Crystal  Space group  System  lab value  Functional  Remark  Result
chalcopyrite BeSiP₂  -  Si_{P}  -  r2SCAN with HSE06 band edges  -  zero phonon line (electron capture at charge 0) 1.01 eV; relaxation energy (electron capture at charge 0) 0.25 eV; mean phonon energy (electron capture at charge 0) 57 meV; lower bound on the Huang Rhys factor (electron capture at charge 0) 4.4; classical barrier to nonradiative capture (electron capture at charge 0) 0.59 eV; emission peak if radiative (electron capture at charge 0) 0.76 eV
zinc-blende CdS  F4̄3m  N_{S}  -  r2SCAN with HSE06 band edges  -  emission width at 300 K (electron capture at charge 0) 0.35 eV
SrCuCrS₃  P2₁/m  -  -  r2SCAN  -  distance to the next valence band of its spin 0.00 eV
Sr₂MnTe₃  Pnma  -  -  r2SCAN+rVV10  -  magnetic moment 0.00 μB per atom
CaScAl  P6₃/mmc  -  -  r2SCAN  -  field gradient's asymmetry (Al) 0.00; quadrupole coupling size (Al) 5.41 MHz; highest NQR line (Al) 1.62 MHz
C₂₃H₁₃Cl₂NO  P1̄  -  -  r2SCAN+rVV10  -  electron mass (at 4° from [1−11]) 2.3 m_e; electron mass (at 7° from [1−1−1]) 6.4 m_e; electron mass (at 10° from [110]) 37 m_e
Hf₃AuN  Cmcm  -  -  r2SCAN  -  colour CIELAB (L*) 76; colour CIELAB (a*) -2; colour CIELAB (b*) 2; colour CIELAB (C*) 3
Sr2Ag3  Cmcm  -  -  r2SCAN  -  elastic constant (C44) 16.6 GPa; elastic constant (C55) 19.7 GPa; elastic constant (C66) 15.5 GPa
half-Heusler ZrCoSb  F-43m  -  bulk modulus = 135 GPa  r2SCAN+rVV10  -  bulk modulus 150 GPa
Cs₃CaSn₂Br₉  P3̄m1  -  -  r2SCAN+rVV10 shifted to the HSE06 gap  -  computed onset above band gap 0.09 eV; onset of direct absorption at 10 per μm 3.06 eV; direct absorption at 589 nm 0.00 per μm; efficiency of an ideal solar cell 0.5 μm thick by direct absorption 8.3 %
La3ScAl8  P3m1  -  -  r2SCAN  -  elastic constant (C11) 141 GPa; elastic constant (C12) 40.8 GPa; elastic constant (C13) 45.3 GPa; elastic constant (C33) 114 GPa; elastic constant (C44) 51.5 GPa; elastic constant (C14) 0.0 GPa
Cd₄ZnS₅  P3m1  -  -  r2SCAN+rVV10  -  volume 23.9 Å³ per atom
Rb₂UTe₄  I4/mmm  -  -  r2SCAN+rVV10  -  formation energy -0.91 eV per atom
Mg14ZrSn  P-6m2  -  -  r2SCAN  -  computed band gap 0.00 eV
GaAl7N8  Cm  holes  -  PBEsol on HSE06 bands with spin–orbit coupling  -  drift mobility at 300 K 72 cm²/(V s); weighted mobility at 300 K 150 cm²/(V s); diffusion coefficient at 300 K 1.9 cm²/s; momentum relaxation time at 300 K 42 fs; acoustic branches share of resistance to nearest 5 percent 40; conductivity mass at 300 K 1.0 m_e
GaSF  -  Cd_{Ga} in a sheet, sublattice concentration 1/12  -  HSE06  -  computed widest gap near the Fermi level 4.123 eV; net spin moment of the cell 1 μB; largest spin moment on one atom 0.217 μB
Ba₃CaPdO₆  R3̄c  -  -  r2SCAN  -  volume 16.1 Å³ per atom
Sr3Si2B6O16  P-1  holes  -  r2SCAN with spin–orbit coupling  The holes are so heavy that they may hop rather than move in bands, which the calculation assumes  Seebeck coefficient at 600 K (doping 1e+18 per cm³) 811 μV/K; Seebeck coefficient at 600 K (doping 1e+19 per cm³) 613 μV/K; Seebeck coefficient at 600 K (doping 1e+20 per cm³) 414 μV/K; Seebeck coefficient at 600 K (doping 1e+21 per cm³) 214 μV/K
CaBi₂O₄  C2/c  F_{O}, Wyckoff position 8f (0.1, 0.06, 0.28)  -  HSE06  further charges may be stable  transition level above valence band (+1/-1) 3.44 eV; transition level below conduction band (+1/-1) 0.23 eV
Sr₃Cu₂Fe₂O₅S₂  I4/mmm  -  -  r2SCAN  -  electron effective mass 21.00 electron masses
Ba₂Ca(PO₄)₂  C2/m  -  -  r2SCAN  -  mean Bader basin volume (Ba) 24.9 Å³; mean Bader basin volume (Ca) 14.0 Å³; mean Bader basin volume (P) 2.8 Å³; mean Bader basin volume (O) 17.4 Å³
LaPd₂Pt  P4/mmm  -  -  r2SCAN  -  absorption of a small sphere in water (400 to 700 nm) 9.7 μm²/μm³; absorption of a small sphere in water (700 to 1350 nm) 5.1 μm²/μm³
Cs3AlGe2O7  C2/c  (110) surface, ending in half a plane of Cs4O2 over Ge  -  r2SCAN  -  surface energy 0.37 J/m²
C14H16CdCl4N2  P21/c  -  -  r2SCAN+rVV10  -  electron mass (along c) 3.2 m_e; electron mass (along b) 3.8 m_e
C₆H₈ClCuN₂  C2/c  -  -  r2SCAN+rVV10  -  field gradient Vzz (Cu) -6.24 ×10²¹ V/m²; field gradient's asymmetry (Cu) 0.91; quadrupole coupling size (Cu) 33.2 MHz; highest NQR line (Cu) 18.7 MHz; field gradient Vzz (Cl) -6.35 ×10²¹ V/m²; field gradient's asymmetry (Cl) 0.32
Sb₆O₇(SO₄)₂  Ccc2  -  -  r2SCAN  -  electron mass (along c) 0.64 m_e; electron mass (along a) 1.3 m_e; electron mass (along b) 6.5 m_e
Zn₂AlO₂N  Cmc2₁  neutral Vac_{Al}, under aluminum-rich conditions  -  r2SCAN  -  unrelaxed formation energy 11.12 eV
RbKCd₂Br₆  C2/c  -  -  r2SCAN+rVV10  -  quadrupole coupling size (K) 1.15 MHz; highest NQR line (K) 0.577 MHz; field gradient Vzz (Cd) -10.2 ×10²¹ V/m²; field gradient's asymmetry (Cd) 0.68
WAl₅  P6₃22  -  -  r2SCAN with spin–orbit coupling  The undoped crystal's own electrons and holes change the coefficient by 10 μV/K or more up to 10²¹ per cm³ at 300 K, up to 10²¹ at 600 K and up to 10²¹ at 900 K, and the second set's often at heavier doping and lower temperature too. Those values, of which some even have their sign reversed, hang on the overlap, and on giving electrons and holes the same relaxation time. HSE06 gives these bands no gap  undoped Seebeck coefficient (300 K) -1 μV/K; undoped Seebeck coefficient (600 K) -3 μV/K; undoped Seebeck coefficient (900 K) -5 μV/K
Sr₂PO₃N  Pnma  N_{O}, 8d: 0.23, 0.53, 0.33  -  r2SCAN with HSE06 band edges  -  transition level above valence band (+1/0) 0.61 eV; transition level below conduction band (+1/0) 4.64 eV; transition level above valence band (0/-1) 1.50 eV; transition level below conduction band (0/-1) 3.75 eV
AgH₄F₅  I4₁/a  -  -  HSE06  -  computed least direct gap 5.13 eV; computed band gap with spin-orbit coupling 4.99 eV; computed least direct gap with spin-orbit coupling 4.99 eV
Mn2O(BO3)  P21/c  -  -  r2SCAN+U  -  elastic constant (C11) 172 GPa; elastic constant (C12) 90.5 GPa; elastic constant (C13) 87.2 GPa; elastic constant (C22) 249 GPa; elastic constant (C23) 117 GPa; elastic constant (C33) 279 GPa